Calculated properties

[PBEsol] LiY2NCl2 [P63/mmc]: volume = 17.5 Å³ per atom
[HISS] HgCd2LaSi [I4mm, tetragonal]: volume = 23.3 Å³ per atom
[PBEsol] Ni2NbPO7 [Cm] (remark: not the ground state): volume = 11.6 Å³ per atom
[r2SCAN+U] MnCu2F8 [Fmm2, orthorhombic]: volume = 10.9 Å³ per atom
[r²SCAN] Ga3Hf4Lu2C3 [Cmcm, orthorhombic]: volume = 16.9 Å³ per atom
[r²SCAN] EuAg2Si2 [I4/mmm]: volume = 19.4 Å³ per atom [observed: volume = 19.37 Å³/atom (diffraction)]
[PET-OMat-S+D3(BJ) (machine-learned potential)] Bi2NiCs2 [Cmcm, orthorhombic]: volume = 38.1 Å³ per atom
[BEEF-vdW] hexagonal Na3Sb: volume = 29.9 Å³ per atom [observed: volume = 29.48 Å³/atom (diffraction)]
[r²SCAN] Li5SbO5 [C2/m, monoclinic]: volume = 9.7 Å³ per atom [observed: volume = 9.64 Å³/atom (diffraction)]
[TM] NbV5 [P-3m1]: volume = 14.1 Å³ per atom
[r²SCAN] ZnScGaO4 [Imma]: volume = 11.1 Å³ per atom
[r2SCAN+rVV10] LaThAs2 [R-3m]: volume = 28.1 Å³ per atom